Task: estimate the WC result for TaNbAsP (space group Imm2, no. 44) ([010] axis strained by +1.6%, remaining dimensions unchanged).
Answer: calculated band-gap energy 0.00 eV

Q: What does GW (G0W0 from PBE) give for Al2PAs (space group P3m1, no. 156) (ε_biax = +1.2% in the (11-20) plane)?
A: The calculated band-gap energy is 2.24 eV.

Task: estimate the PBEsol+D3(BJ)+SOC result for cubic AlAs (-1% [111] uniaxial strain).
Answer: calculated band-gap energy 1.17 eV
Experiment gives unstrained AlAs (F-43m) a band gap of 2.16 eV.

Task: estimate the DFT (PBE) result for diamond cubic Si (space group Fd-3m) (at 8 GPa).
Answer: calculated band-gap energy 0.47 eV
In experiments on Si (adamantine, Fd-3m) at ambient pressure, the band gap is 1.12 eV (300 K).

Task: estimate the HSE06 hybrid DFT result for SbI (space group C2/m, no. 12).
Answer: calculated band-gap energy 1.34 eV

Q: What does r2SCAN meta-GGA give for Cs2OsWO8 (space group I-42m, no. 121)?
A: The calculated band-gap energy is 1.39 eV.

Task: estimate the HSE06 hybrid DFT result for NaYTiO4 (space group P4/nmm, no. 129).
Answer: calculated band-gap energy 3.57 eV

Q: What does r2SCAN+rVV10 give for K3Au4Te8 (space group P4/m)?
A: The calculated band-gap energy is 0.00 eV.

Q: What does r2SCAN meta-GGA give for Ca3Al2Ge2 (space group Immm, no. 71)?
A: The calculated band-gap energy is 0.00 eV.

Task: estimate the GLLB-SC result for MgB2SnO6 (space group R-3).
Answer: calculated band-gap energy 6.70 eV

Q: What does HSE06 hybrid DFT give for NaAlS2 (space group R-3m, no. 166)?
A: The calculated band-gap energy is 3.57 eV.

Task: estimate the HSE06 hybrid DFT result for CuNbTe2 (space group P63mc).
Answer: calculated band-gap energy 0.20 eV

Q: What does DD-r2SCANH with spin-orbit coupling give for Ag2BiO3 (space group Pnn2, no. 34)?
A: The calculated band-gap energy is 1.57 eV.
When it is measured, the optical gap is 1.25 eV (roughly, at an unstated temperature, by spectroscopic ellipsometry, on a polycrystal).

Q: What does rSCAN give for Zn2SSe (space group P3m1, no. 156)?
A: The calculated band-gap energy is 2.14 eV.

Task: estimate the r2SCAN+rVV10 result for BaPo2 (space group I4/mcm).
Answer: calculated band-gap energy 0.20 eV

Task: estimate the GW (G0W0 from PBE) result for zinc blende GaAs ([110] axis strained by +2.4%, remaining dimensions unchanged).
Answer: calculated band-gap energy 1.02 eV
Experiment gives unstrained GaAs (F-43m) a band gap of 1.42 eV (300 K).

Task: estimate the HSE06 hybrid DFT result for NaLiBe2F6 (space group C2/c, no. 15).
Answer: calculated band-gap energy 10.32 eV

Task: estimate the r2SCAN+D3(BJ) result for tetragonal CaC2 (at a pressure of 5 GPa).
Answer: calculated band-gap energy 1.28 eV

Task: estimate the HSE06 hybrid DFT result for HfGeO4 (space group Cmmm, no. 65) (lattice parameters set to TiGeO4 values).
Answer: calculated band-gap energy 3.65 eV

Q: What does r2SCAN meta-GGA give for LiBiF4 (space group I41/a)?
A: The calculated band-gap energy is 5.40 eV.

Task: estimate the PBE0@PBE result for Ca4F6BrCl (space group Pm, no. 6).
Answer: calculated band-gap energy 7.23 eV

Task: estimate the DFT (PBEsol) result for Na5Si(PO4)3 (space group R32, no. 155).
Answer: calculated band-gap energy 5.00 eV

Q: What does revPBE give for cubic perovskite BaZrO3?
A: The calculated band-gap energy is 3.08 eV.
Experimentally, it has a band gap of 5.0 eV (perovskite, powder, optical spectroscopy).

Task: estimate the rev-vdW-DF2 result for SiF4 (space group I-42m, no. 121).
Answer: calculated band-gap energy 7.72 eV